Calculated properties

The (10-2) surface of CsLa(SO4)2 in P21/c (ending in 2 O over O) was studied in r2SCAN, where its surface energy γ equals 0.27 J m-2. BaGaAlS4 in P4/nbm, tetragonal was studied in r2SCAN+rVV10, where its formation energy from the elements equals -1.56 eV/atom. Within WC, Sc2Ru3Pt in R-3m, rhombohedral is found to have a DOS within ~0.2 eV of EF of 0.751 states/eV per atom. Within r2SCAN, CaZn2Al2 in I4/mmm, tetragonal is found to have a ρ(300 K) of 8.6 uOhm cm. P-type carriers in sodium rhodanide (NaSCN) in Pnma, orthorhombic was studied in HSE06+SOC, where its thermoelectric power (TEP) at 900 K with doping of 1e+18 per cubic centimetre equals 763 uV/K, its thermoelectric power (TEP) at 900 K with doping of 1e+19 per cubic centimetre equals 565 uV/K, its thermoelectric power (TEP) at 900 K with doping of 1e+20 per cubic centimetre equals 367 uV/K and its thermoelectric power (TEP) at 900 K with doping of 1e+21 per cubic centimetre equals 176 uV/K. Within PBEsol, Rb2MgBr2Cl2 in I4/mmm is found to have a volume of 30.1 Å³ per atom. Within r2SCAN+U, a configurationally random alloy of Ni0.375Zn0.625TiO3 in R-3, rhombohedral is found to have a density of 5.14 g/cm³ and a departure of the cell volume from Vegard's law (positive if larger) of 0.0 %. Within r2SCAN+rVV10, tetragonal ZnF2 (110) deposited on tetragonal GeO2 (100) is found to have a work per unit area to separate the interface into two free surfaces of 1.28 J m-2, a shortest nearest-neighbor distance across the interface of 1.83 Å and a dipole-induced potential shift at the interface of -0.119 eV. Within PBEsol, LuHfGe4 in Pm, monoclinic (remark: doubtful: it relaxed to a cell whose proportions differ from the given one's by over 8%) is found to have a DOS within ~0.2 eV of EF of 0.277 states/eV per atom, an isotropic shear modulus μ (Hill approximation) of 72.16 GPa, a Young's modulus (Voigt–Reuss–Hill average) of 174.8 GPa, a VRH Poisson's ratio of 0.212, a speed of sound (longitudinal, polycrystalline) of 4.494 km/s and a S-wave velocity of the polycrystalline material of 2.718 km/s. Mg(i) in hafnium dioxide (HfO2) in Pca2_1, orthorhombic was studied in r2SCAN with HSE06 band edges (remark: further charges may be stable), where its no. of unpaired electrons for defect charge +2 equals 0.00 and its no. of unpaired electrons for defect charge +1 equals 1. Within r2SCAN with HSE06 band edges, V(Sr) in SrLuCuS3 in Cmcm, orthorhombic (remark: further charges may be stable) is found to have a no. of unpaired electrons for defect charge -1 of 1 and a no. of unpaired electrons for defect charge -2 of 0.00. C16H16ClNO3S in P2_1, monoclinic was studied in r2SCAN+rVV10, where its 2p orbital population per N atom (occupied states) equals 3.4, its mean energy of the filled nitrogen 2p states measured from the valence band edge equals -3.60 eV, its 3p orbital population per S atom (occupied states) equals 4.0, its mean energy of the filled sulfur 3p states measured from the valence band edge equals -2.42 eV, its 3p orbital population per Cl atom (occupied states) equals 5.1 and its mean energy of the filled chlorine 3p states measured from the valence band edge equals -3.13 eV. Zr2Al5Si in Pbam was studied in r2SCAN, where its shortest Zr–Si bond length equals 2.78 Å and its shortest Al–Al distance equals 2.83 Å. Within r2SCAN, CaCo4B4 in P4_2/n, tetragonal is found to have a volume of 10.0 Å³ per atom. Mg4ZnCdO6 in C2/m, monoclinic was studied in r2SCAN, where its average electron effective mass equals 0.33 m₀. Within r2SCAN+rVV10, the Ni (001)/C (001) (diamond type) interface (remark: this method failed its lab check) is found to have a reversible work per unit area to separate the interface into two free surfaces of 3.85 J m-2, a work of adhesion Wad (at most 2γ_metal) of 3.85 J m-2 and a wetting angle of 71 degrees. Measurements on Ni on C (graphite) find a work of adhesion of 2.63 J/m² (1823 K, liquid metal, contact angle). PbAlF5 in I4/m, tetragonal was studied in r2SCAN, where its hull distance equals 5 meV atom⁻¹, its energy of cohesion equals 4.87 eV/atom, its density equals 5.98 g/cm³ and its spin-orbit-corrected formation energy per atom equals -3.265 eV/atom. HfVTe4 in P2/m, monoclinic was studied in r2SCAN+rVV10, where its bulk resistivity times mean free path along the axis where the product is largest equals 126 ×10⁻¹⁶ Ω m² and its transport spin polarisation equals -49 %. Within r2SCAN+U, MnInAlF6 in P312, trigonal is found to have a Curie–Weiss θ of 0.21 K. InSeS in P21/c (at 600 K) was studied in r2SCAN+rVV10, where its lattice component of thermal conductivity (κl) equals 1.1 W m⁻¹ K⁻¹, its lattice thermal conductivity κl in the absence of isotopic disorder equals 1.1 W m⁻¹ K⁻¹, its phonon thermal conductivity for a grain size of 100 nm equals 0.88 W m⁻¹ K⁻¹, its lattice thermal diffusivity equals 0.69 mm²/s, its isochoric volumetric heat capacity equals 1.58 MJ/(m³ K) and its heat-capacity-weighted phonon–phonon linewidth in per cent of frequency equals 6.1. copper(II) tantalate (CuTa2O6) in Immm, orthorhombic was studied in r2SCAN+U, where its magnetic moment per atom equals 0.00 μ_B/atom. KCuTiSe3 in P2_1/m, monoclinic was studied in r2SCAN, where its energy separation ΔE to the next valence band equals 0.18 eV. TiCo5 in Cmmm, orthorhombic was studied in r2SCAN, where its mean ε2 over 800–2500 nm (interband only, no Drude term) equals 46. TiAl3-type TaPt3 was studied in EAM (force field), where its volume equals 16.0 Å³ per atom. In experiments on TaPt3 (Pmmn), the volume is 15.39 Å³/atom (diffraction). Within r2SCAN, Ti2Ni2IrPdAl2 in P-4m2, tetragonal is found to have a volume dependence of the magnetic moment, ∂ln m/∂ln V of 2.81 and a bulk modulus of elasticity of 189 GPa. Within PBEsol+DMFT at 600 K with a fixed double counting, Fe5B3 in I4/mcm is found to have a spectral weight on magnetic ions normalised to the total at the poorer edge of the DMFT energy gap, assigned 0 if there is no gap or a broad band sets it of 0.00 % and a site-averaged persistent magnetic moment μ_Fe in DMFT of 1.02 μB. Within TASK, HfTeSe2S2 in P-1, triclinic is found to have a directionally averaged hole effective mass (harmonic mean) of 0.266 m₀. Within r2SCAN+rVV10, hexagonal LiO (10-12) deposited on TiO2 (100) (P4_2/mnm), lattice match 2 is found to have a work per unit area to separate the interface into two free surfaces of 1.89 J m-2, a shortest nearest-neighbor distance across the interface of 1.88 Å and a dipole-induced potential shift at the interface of -1.37 eV. Gd4C2Br3 in Pnma, orthorhombic was studied in r2SCAN, where its small-sphere absorption in water over the 400–700 nm range equals 9.7 μm²/μm³ and its small-sphere absorption in water over the 700–1350 nm range equals 5.3 μm²/μm³. Within PBEsol, MgHgZn2S4 in P3m1 is found to have a directionally averaged hole effective mass (harmonic mean) of 0.411 m₀, an isotropic shear modulus μ (Hill approximation) of 22.10 GPa, a Young's modulus (Voigt–Reuss–Hill average) of 59.68 GPa, a C11 of 95.08 GPa and a C12 of 50.63 GPa. Within r2SCAN+SOC, FeNiZn in I4mm is found to have an orbital moment μL of Ni for spins parallel to the c axis of 0.029 μB. Cu2CdSiS4 in Pmn2_1, orthorhombic (P = 2.5 GPa) was studied in PBEsol, where its median ħω of optical transitions equals 5.210 eV.